formula & symmetry & case & method & remark & result & measured \\
\hline
hexagonal intermetallic SmCd2 & P6/mmm & - & DFT (r2SCAN) & 4f levels left out & calculated band gap 0.0 eV & - \\
rhombohedral Cr2MnSe6Si & R3 & -2% biaxial strain in the (0001) plane & hybrid DFT (HSE06) & - & calculated band gap 0.7 eV & - \\
tetragonal lanthanum gold zinc germanide (La2Au3Zn4Ge) & P-4m2 & - & DFT (r2SCAN) & - & imaginary part of the dielectric constant due to interband transitions at 0.5 eV 95; imaginary part of the dielectric constant due to interband transitions at 0.75 eV 54; imaginary part of the dielectric constant due to interband transitions at 1 eV 32; imaginary part of the dielectric constant due to interband transitions at 1.25 eV 28; imaginary part of the dielectric constant due to interband transitions at 1.5 eV 27; imaginary part of the dielectric constant due to interband transitions at 2 eV 17 & - \\
Al(001) on VB(101) (CrB structure) & - & - & r2SCAN+rVV10 & - & reversible work per unit area to separate the interface into two free surfaces 3.28 J/m2; adhesion work (no more than twice the surface energy of the metal) 2.39 J/m2; Young–Dupré contact angle 0 °; interfacial spacing d 1.55 Å & - \\
Y4CrOS6 & Pmn21 & - & DFT (r2SCAN) & - & net magnetization 0.0 μ_B/atom & - \\
NaFe2BiO6 & R3 & - & SevenNet-0 (machine-learned potential) & doubtful: it relaxed to a cell whose proportions differ from the given one's by over 8% & volume 12 A^3/atom & - \\
B32 InLi & - & - & DFT (r2SCAN) & - & calculated band gap 0.0 eV & - \\
Fm-3m Al(111) on I-42d AgGaTe2(101) & - & - & r2SCAN+rVV10 & this method failed a lab check: work of separation & work per unit area to separate the interface into two free surfaces 0.887 J/m2 & - \\
Ca3OSe2 & C2/c & - & DFT (r2SCAN) & - & average Bader charge of Ca 1.51 e; average Bader charge of O -1.49 e; average Bader charge of Se -1.52 e & - \\
hexagonal intermetallic CaCu2Sn & P63/mmc & - & DFT (r2SCAN) & - & Ca 3d contribution to N(EF) in states per eV per Ca atom 0.39; Cu 3d contribution to N(EF) in states per eV per Cu atom 0.084; Sn 5s contribution to N(EF) in states per eV per Sn atom 0.025; Sn 5p contribution to N(EF) in states per eV per Sn atom 0.42 & - \\
tetragonal Ba4SbSe2 & I41/amd & - & r2SCAN+rVV10 & - & average Bader charge of Ba 1.27 e; average Bader charge of Sb -2.07 e; average Bader charge of Se -1.51 e & - \\
Cu2CdSiS2Te2 & C2 & -2% uniaxial strain along [001] & r2SCAN+D3(BJ)-ATM & - & total energy per atom referenced to zero strain 1.375 meV per atom; uniaxial stress σ (positive in tension) -0.942 GPa & - \\
cubic strontium indium oxide & Fd-3m & at 300 K & DFT (r2SCAN) & - & median mean free path (MFP) of heat-conducting phonons 83 nm; median velocity of the phonons responsible for heat conduction 2.8 km/s; median phonon scattering time for heat-carrying modes 23 ps & - \\
ThCr2Si2-type Co2LaSi2 & - & - & BEEF-vdW & - & volume 16 A^3/atom & volume = 16.27 Å³/atom (diffraction) \\
orthorhombic calcium yttrium silicide (CaYSi3) & Cmcm & - & DFT (r2SCAN) & - & wavelength of the reflectance dip 450 nm; reflectance at the local minimum of the reflection spectrum 39 % & - \\
RuO2(110) contact to 1L-WS2 & - & - & r2SCAN+rVV10 & - & unrelaxed separation energy per unit area 0.429 J/m2; height of the monolayer above the substrate surface 2.37 Å; WF of the contact 5.51 eV; vacuum level shift on adding the 2D layer -0.186 eV & - \\
Te substituting for Si at the C54-TiSi2(111)/Si(001) interface & - & 1.12×10¹⁴ per cm² & DFT (r2SCAN) & an idealized interface; this method failed its lab check & electron Schottky barrier height 0.25 eV; p-type Schottky barrier height 0.53 eV & - \\
amorphous cobalt-iron-boron (75 at.% Co, 10 at.% Fe and 15 at.% B) & - & - & DFT (r2SCAN) & a learned potential made the glass & density 8.36 g/cm3 & - \\
tetragonal rubidium potassium rhodium fluoride (Rb2KRhF6) & I4/m & - & DFT (r2SCAN) & - & per-atom electron population of the occupied F(2p) states 5.7; VBM-referenced center of mass of the occupied F 2p partial DOS -4.01 eV & - \\
orthorhombic lithium barium ruthenium oxide (LiBa3Ru2O9) & Cmcm & - & DFT (r2SCAN) & - & rate of change of the band gap with pressure -3.8 meV/GPa; calculated slope of Eg versus the natural logarithm of volume 0.35 eV; calculated hydrostatic deformation potential of the lowest direct gap (dE/d ln V) 0.35 eV; relative change in magnetic moment per unit volumetric strain, (dM/M)/(dV/V) 0.23; bulk modulus of elasticity 91.8 GPa & - \\
Al3SbS4Se2 & Cm & - & LAK & doubtful: it includes the strain energy of another functional's geometry & E_form -0.9 eV/atom & - \\
Ca3LaNi2 & C2/m & - & r2SCAN+rVV10 & - & stiffness matrix element C44 16.6 GPa; stiffness matrix element C55 12.3 GPa; stiffness matrix element C66 12.1 GPa; stiffness matrix element C15 4.2 GPa; stiffness matrix element C25 -3.0 GPa; stiffness matrix element C35 2.3 GPa & - \\
ZrN(100) [Fm-3m] deposited on KLaTe2(10-14) [R-3m] & - & - & r2SCAN+rVV10 & this method failed a lab check: work of separation & work per unit area to separate the interface into two free surfaces 0.862 J/m2 & - \\
orthorhombic yttrium germanide (Y5Ge4) & Cmce & - & DFT (r2SCAN) & - & CIE 1976 lightness 72; color coordinate a* -1; CIELAB b* 4; chroma in the CIE L*a*b* colour space 4 & - \\
orthorhombic NaAB & Pbca & - & r2SCAN+rVV10 & - & modulus of elasticity in shear 7.6 GPa; Young's modulus E 19.7 GPa; Poisson's ratio σ 0.29; density 1.24 g/cm3; bulk modulus of elasticity 15.9 GPa; universal elastic anisotropy (AU) 0.42 & - \\
Na4Zr2TiO4(CO3)4 & C2/c & - & DFT (r2SCAN) & - & main component Vzz of the EFG tensor at Zr -10.4 ×10²¹ V/m²; η of the EFG at Zr 0.87; magnitude of the Zr quadrupole coupling constant 44.4 MHz; highest NQR transition frequency for Zr 12.0 MHz; main component Vzz of the EFG tensor at Ti 8.75 ×10²¹ V/m²; η of the EFG at Ti 0.38 & - \\
trigonal rubidium magnesium rhodium chloride (RbMgRhCl6) & P312 & - & hybrid DFT (HSE06) & - & calculated band gap 3.6 eV & - \\
trigonal sodium lithium osmium bromide (NaLiOsBr6) & P-31c & - & r2SCAN+rVV10 & - & main component Vzz of the EFG tensor at Na -0.22 ×10²¹ V/m²; η of the EFG at Na 0.47; magnitude of the Na quadrupole coupling constant 0.552 MHz; highest NQR transition frequency for Na 0.286 MHz; main component Vzz of the EFG tensor at Li 0.013 ×10²¹ V/m² & - \\
rhombohedral calcium yttrium bismuth oxide (Ca2YBiO6) & R-3 & - & DFT (r2SCAN) & - & bulk-to-shear modulus ratio 1.83; compressional wave velocity 6.24 km/s; transverse speed of sound 3.51 km/s; Debye sound velocity vD 3.90 km/s; θD 479 K; minimum lattice thermal conductivity 1.3 W m⁻¹ K⁻¹ & - \\
VFeB & P-62m & (10-10) surface, ending in Fe over B and, on the other side, ending in VFeB over Fe & DFT (r2SCAN) & - & average surface energy of the two slab faces 3.52 J/m2; mean tensile surface stress averaged over in-plane directions 2.5 N/m & - \\
orthorhombic yttrium zirconium antimonide (Y3ZrSb4) & Cmmm & - & r2SCAN+rVV10 & - & stiffness matrix element C11 130 GPa; stiffness matrix element C12 19.7 GPa; stiffness matrix element C13 71.9 GPa; stiffness matrix element C22 182 GPa; stiffness matrix element C23 19.3 GPa; stiffness matrix element C33 130 GPa & - \\
tetragonal O2Sb2Te & I4/mmm & - & r2SCAN+D3(BJ)-ATM & - & electronic density of states near the Fermi level (within about 0.2 eV) 0.078 states/eV per atom & - \\